barium hexahydroxocuprate(II) in P2₁/c was studied in r2SCAN, where its K_0 equals 51 GPa.
Within PBEsol, Sc₃Ga₂Al₂N₇ in R3̄m (at the lattice parameters of Sc₃In₂Al₂N₇) is found to have a softest optical mode frequency at q = 0 (negative if unstable) of -115.7 cm-1.
Within r²SCAN+U, SrMn₂V₂O₈ in I4₁cd is found to have a K_0 of 82 GPa.
Within r2SCAN, the (001) surface of KCa(NH2)3 in P21/c (ending in H over NH (out of NH3), 2 H (out of NH3), N and K) is found to have an out-of-plane displacement of outer hydrogen atoms (positive away from the slab centre) of 0.45 angstrom.
Within vdW-DF2, HfPdGe in F4̄3m (at the lattice parameters of TiPdGe) is found to have a theoretical minimum vertical band gap of 1.421 eV.
Zn3Te2Se in Cc (at 300 K) was studied in r²SCAN+rVV10, where its lattice thermal conductivity along the a axis equals 11 W m-1 K-1, its κ_L along b equals 10 W m-1 K-1 and its lattice thermal conductivity along [001] equals 11 W m-1 K-1.
CaCuMgVSe₄ in Pnma was studied in r2SCAN (remark: the magnetic order is undecided), where its net magnetic moment μ equals 0.25 μB/atom.
Within r2SCAN, V6Rh5Ir in C2/m is found to have a mean net atomic charge of V from Bader analysis of 1.08 e, a mean net atomic charge of Rh from Bader analysis of -1.01 e and a mean net atomic charge of Ir from Bader analysis of -1.42 e.
Ca4Ir7Sb6 in Im-3m was studied in r2SCAN, where its energy below which phonons contribute half of the electrical resistivity at 77 K equals 12 meV.
Sb_Si substitutional defect at the Si(001)/C49-TiSi₂(010) interface (0.84·10¹⁴ at./cm²) was studied in r2SCAN (remark: the contact is strongly strained; the reference site may not be converged; an idealized interface; this method failed its lab check), where its dopant segregation energy (interface minus Si bulk) equals -0.97 eV and its dopant segregation energy, C49-TiSi₂ bulk to interface equals -1.94 eV.
Fr₂LuInI₆ in Fm3̄m was studied in r²SCAN+rVV10 shifted to the HSE06 gap, where its long-wavelength limit of the optical refractive index n_∞ equals 2.05, its clamped-ion dielectric permittivity ε(∞) equals 4.22, its index of refraction n for 589 nm light equals 2.17, its ν_d equals 11, its direct absorption edge (α = 1 μm⁻¹) equals 3.07 eV and its theoretical absorption threshold measured from the band-gap energy equals 0.05 eV.
Ti3Mn2In in P4/mmm was studied in r2SCAN, where its real part ε_1 of the complex permittivity for 633 nm light equals 20 and its imaginary relative permittivity (2nk) at 633 nm equals 33.
BaAg₂Si₂ in I4/mmm (at the lattice parameters of BaAg₂Ge₂) was studied in PET-OMAD-S (machine-learned potential), where its softest optical mode frequency at q = 0 (negative if unstable) equals 61.80 cm-1.
Within r²SCAN+rVV10, ZnMnCrTe3 in Pm (remark: the magnetic order is undecided) is found to have a net magnetic moment μ of 1.49 μB/atom.
Rb₂BaPb₂UO₉ in P3̄m1 was studied in HSE06, where its formation energy per atom equals -1.96 eV/atom.
Within MGGAC, the (100) surface of In4AlP5 in I-4m2 (8.2 Å film) is found to have a theoretical bandgap of 1.88 eV. As measured, Al0.2In0.8P (P63mc) has a band gap of 1.8 eV (nanostructure, 300 K, broad cathodoluminescence peak assigned to the shell).